## zinc(II) oxide, -2.4% equibiaxial strain in (10-10)
DFT-HSE06 results
calculated direct band gap: 2.482 eV
hole conductivity effective mass (directional harmonic mean): 0.742 m_e
ΔE vs. the undeformed cell: 8.900 meV/atom
mean in-plane normal stress in the tension-positive convention: -4.671 GPa
measured: unstrained ZnO (wurtzite, P63mc): band gap 3.4 eV (300 K), hole mass 0.59 m_e (single value)

## Tl5BiTe4, (110)-oriented film, thickness t ≈ 9 Å (ordered-cell indices)
HSE12s results
calculated direct band gap: 1.245 eV

## Zn2Cd4SeTe5 (space group P3m1, No. 156), biaxially strained by +3% in the (0001) plane, cell otherwise fixed
r2SCAN50 results
calculated direct band gap: 3.502 eV

## HfO2 (space group Pca21), -3% uniaxial strain along [010], other dimensions held
vdW-DF results
calculated direct band gap: 4.461 eV
measured: unstrained HfO2 (phase not stated): smallest direct gap 5.9 eV

## SrLi2O2 (space group I4_1/amd, No. 141)
DFT-PBEsol results
calculated direct band gap: 3.266 eV

## 2H-tungsten(IV) selenide, biaxially strained by +2.25% in the (0001) plane, cell otherwise fixed
HSE06+D3(BJ) results
calculated direct band gap: 1.652 eV
measured: unstrained WSe2 (P63/mmc): smallest direct gap 1.62 eV (spectroscopic ellipsometry)

## Ga5As4Sb (space group Imm2, No. 44)
DFT-HSE06 results
calculated direct band gap: 0.909 eV

## Na2SiS3 (space group Cmc2_1, No. 36)
rMGGAC results
calculated direct band gap: 4.137 eV